Compound & Space group & Case & Functional & Result & experimental value \\
\hline
Co2Fe2As3S5 & P1 & - & r²SCAN & density 5.96 g/cm³; energy above competing phases 76 meV/atom; cohesive energy 3.91 eV/atom & - \\
Sc2Zr3O9 & P-1, no. 2 & - & r²SCAN & energy of formation -3.7 eV/atom & - \\
rhombohedral antimony(III) telluride & - & sheet, 1 layer & PET-OMat-S+D3(BJ) (machine-learned potential) & cleavage energy 0.4 J/m2 & - \\
Ti2Mo3Ge3 & Fmm2, no. 42 & - & r2SCAN+rVV10 & net moment 0.0 μB/atom & - \\
TiBe2Si & R-3m, no. 166 & - & r²SCAN & density 3.47 g/cm³; cohesive energy 4.52 eV/atom; states at Fermi level 0.30 per eV per atom & - \\
KSbSe2 & R-3m, no. 166 & - & r2SCAN+rVV10 & hole mass in the heaviest direction 13.17 mₑ; holes' distance to the next band at their edge 1.25 eV; electrons' least distance to the next band, among the states near their edge 1.16 eV; holes' least distance to the next band, among the states near their edge 0.90 eV; greatest mass of either carrier in any direction 13.17 mₑ & - \\
magnesium hydroxide & Pmn21, no. 31 & - & r²SCAN & volume 8 Å³/atom & Mg(OH)2 (P-3m1): volume 8.20 Å³/atom (diffraction) \\
fluorite-type lanthanum dihydride & Fm-3m, no. 225 & -1.5% biaxial strain in the (001) plane & WC & computed band gap 0.0 eV & unstrained LaH2 (Fm-3m): band gap 0 eV (metallic, no gap) \\
Zr3CN2 & P6322, no. 182 & - & PBEsol & density of states within about 0.4 eV of the Fermi level 0.310 states/eV per atom; shear modulus (Hill average) 156.8 GPa; Young's modulus (Hill average) 389.5 GPa; highest zone-centre vibration of the computed cell 683.7 cm⁻¹; energy of mixing from ZrN and ZrC in the P63/mmc structure 9.994 meV/atom & - \\
KVOF3 & Cm, no. 8 & - & r2SCAN+rVV10 & energy of formation -3.1 eV/atom & - \\
CoNiB2 & Pmc21, no. 26 & - & r²SCAN & largest atomic moment 0.72 μB; magnetisation 0.00 T; size of the spin polarisation at Fermi level 0.0 %; lead of parallel spins over the best other order -13 meV per magnetic atom & - \\
ψ-Au3In2 & - & - & r²SCAN & density 12.85 g/cm³; energy above competing phases 6 meV/atom; cohesive energy 3.23 eV/atom; states at Fermi level 0.26 per eV per atom & - \\